When K2PdF6 (P-3m1) is calculated with HSE06, the formation energy is -2.20 eV/atom. Measurements on it find a formation enthalpy of -2040 kJ/mol, or -2.349 eV per atom (at 298 K, by solution calorimetry).
We ran r²SCAN on LiGeAsO5 (P-1) and found that its formation energy is -1.67 eV/atom.
When IrRhSiZn (F$\bar{4}$3m) is calculated with PET-MAD-S 1.6 (machine-learned potential), the formation energy is -0.63 eV/atom.
When Al$_{5}$As$_{2}$GaNP$_{3}$ (Pm) is calculated with LDA (remark: doubtful: it includes the strain energy of another functional's geometry), the formation energy is -0.52 eV/atom.
We ran r²SCAN on AlAs$_{2}$B (R3m) and found that its formation energy is -0.14 eV/atom.
When Ca$_{2}$K$_{2}$O$_{7}$Si$_{2}$ (C2/m) is calculated with r²SCAN, the formation energy is -2.97 eV/atom.
We ran MS0 on Ta8Ga (I4/mmm) and found that its formation energy is -0.05 eV/atom.
When Hf$_{15}$Te$_{16}$ (I4mm) is calculated with r2SCAN+rVV10, the formation energy is -0.81 eV/atom.